formula; space group; case; functional; remark; result; measured
MgRhGa; P4/nmm; -; DFT (PBEsol); -; "K 87 GPa; shear elastic modulus 34 GPa; Young's modulus 90 GPa"; -
NaFe4Nb3O12; P1; -; r²SCAN+U; -; E_f -2.3 eV atom⁻¹; -
Th2Pa2U; C2/m; -; DFT (PBE); -; "theoretical density 14.31 g/cm³; E_hull (compound itself excluded from the hull) 191 meV/atom; cohesion energy 6.36 eV atom⁻¹; D(E_F) 2.34 per eV per atom"; -
B2NP; Cm; -; PBE+D3; -; lowest optical phonon frequency at Γ (imaginary shown as negative) 281.1 cm-1; -
YZrSCl2; C2/m; -; DFT (r2SCAN); -; net magnetization 0.0 Bohr magnetons per atom; -
B2 PdCu; -; -; DFT (r2SCAN); -; calculated VBM–CBM gap 0.0 eV; band gap 0 eV (metallic, no gap)
LuAl(BO3)2; R-3; -; DFT (r2SCAN); -; "theoretical density 5.60 g/cm³; E_hull (compound itself excluded from the hull) 10 meV/atom; cohesion energy 6.88 eV atom⁻¹"; -
Sb3(C2O4)2Cl5; P1; -; r²SCAN+D4; -; E_f -1.1 eV atom⁻¹; -
CoCu(11-20) surface; R-3m; 5.0 Å film; PBE+rVV10L; -; vacuum work function 4.5 eV; -
SrAu2S2; I4_1/amd; -; HSE06, on r²SCAN+rVV10's cells; -; "HSE06 band gap volume deformation potential 5.24 eV; HSE06 bandgap pressure coefficient dE_g/dP -121.0 meV per GPa"; -
Mg2Zn2S3Se(11-20) surface; P3m1; 9.9 Å film; r²SCAN+SOC; doubtful: it includes the strain energy of another functional's geometry; surface energy per unit area 0.5 J/m2; -
FeRhF6; R-3; -; DFT (PBE); -; E_f -1.8 eV atom⁻¹; -
Si2GeSn; Pmm2; +0.75% biaxial strain in the (001) plane; DFT (PBEsol); -; lowest optical phonon frequency at Γ (imaginary shown as negative) 73.53 cm-1; -
SrPbRu2O6; Fm-3m; -; PET-OMat-S (machine-learned potential); -; atomic volume 13 Å^3/atom; -
Al-doped Si (10^19 cm⁻³) grown at 1200 °C; -; -; VASP (PBEsol); -; "log10 hole carrier concentration (cm-3) 19.00; acceptor binding energy 0.0310 eV; log10 of the solubility limit in cm⁻³ 19.69; supersaturation (μ − μ_sat) -0.212 eV"; -
GaSe; C2/m; -; HSE06+D3; -; E_hull (compound itself excluded from the hull) 20 meV/atom; -
BaSi(BO3)2; R-3; -; HSE06, of the electrons alone, at long wavelengths; -; "optical anisotropy Δn 0.064; optical index n 1.706"; -
KOH·2H2O; P4mm; -; DFT (PBEsol); -; theoretical density 1.87 g/cm³; -
ThGeSi; I-4m2; no spin; r²SCAN+rVV10; -; "theoretical density 8.59 g/cm³; cohesion energy 5.69 eV atom⁻¹; D(E_F) 0.693 per eV per atom"; -
Li5SmZn2; P4/mmm; -; DFT (r2SCAN); -; E_f -0.1 eV atom⁻¹; -
Nb5Ir3; P63/mcm; -; DFT (PBE); -; "theoretical density 12.46 g/cm³; E_hull (compound itself excluded from the hull) 125 meV/atom; cohesion energy 7.48 eV atom⁻¹; D(E_F) 1.12 per eV per atom"; -
Nb2Mo2CO3; P3m1; -; vdW-DF; -; E_f -1.1 eV atom⁻¹; -
YInN2; P3m1; -; MACE-MPA-0 (machine-learned potential); -; E_f -0.7 eV atom⁻¹; -
Na6As2S7; R3; -; DFT (r2SCAN); -; ε(0) 9; -